- Cd2Re2O7 (Fd-3m, Z = 8, diffraction): unit cell volume (experimental) 1067 Å³
- Cu8GeS6 (Pmn21, 30 atoms per cell, diffraction): unit cell volume (experimental) 484.3 Å³